{"formula": "rhombohedral Li₃BaCd₂P₃", "sg": "R3m, rhombohedral", "xc": "r²SCAN+rVV10", "formation energy [eV/atom]": -0.8}
{"formula": "wurtzite zinc oxide", "sg": "P6₃mc, hexagonal", "case": "+2.25% biaxial strain in the (0001) plane", "xc": "PBEsol", "remark": "without LO-TO splitting", "highest zone-center phonon frequency [cm-1]": 512, "experimental value": "unstrained ZnO (P63mc): highest zone-centre phonon = 551.7 cm⁻¹ (single crystal, 10 K, inelastic neutron scattering)"}
{"formula": "monoclinic LiAg₃Te₂", "sg": "P2₁, monoclinic", "xc": "r²SCAN+rVV10", "volume [Å³/atom]": 22}
{"formula": "hexagonal YCuO₃", "sg": "P6₃/mmc, hexagonal", "xc": "r²SCAN+rVV10", "field gradient Vzz at Cu [10²¹ V/m²]": 10.52, "asymmetry η of the gradient at Cu": 0.00, "quadrupole resonance frequency of ⁶³Cu [MHz]": 27.97, "quadrupole coupling of ⁶³Cu [MHz]": 55.95}
{"formula": "lonsdaleite silicon", "xc": "PBEsol", "bulk modulus [GPa]": 93, "experimental value": "Si (Fd-3m): bulk modulus = 98.8 GPa (isothermal)"}
{"formula": "orthorhombic Na₂SnOTe", "sg": "Immm, orthorhombic", "xc": "optB86b-vdW", "formation energy [eV/atom]": -1.0}
{"formula": "rock salt titanium carbide", "sg": "Fm3̄m, cubic", "case": "+1.12% shear strain between [110] and [001]", "xc": "PBEsol", "lowest optical phonon at the zone centre (negative if imaginary) [cm⁻¹]": 534.1, "electron-phonon coupling constant λ": 0.193, "electrons' mean free path at 300 K [nm]": 22.20}
{"formula": "KPt3Pb4", "sg": "R-3m", "xc": "r2SCAN", "formation energy [eV/atom]": -0.3}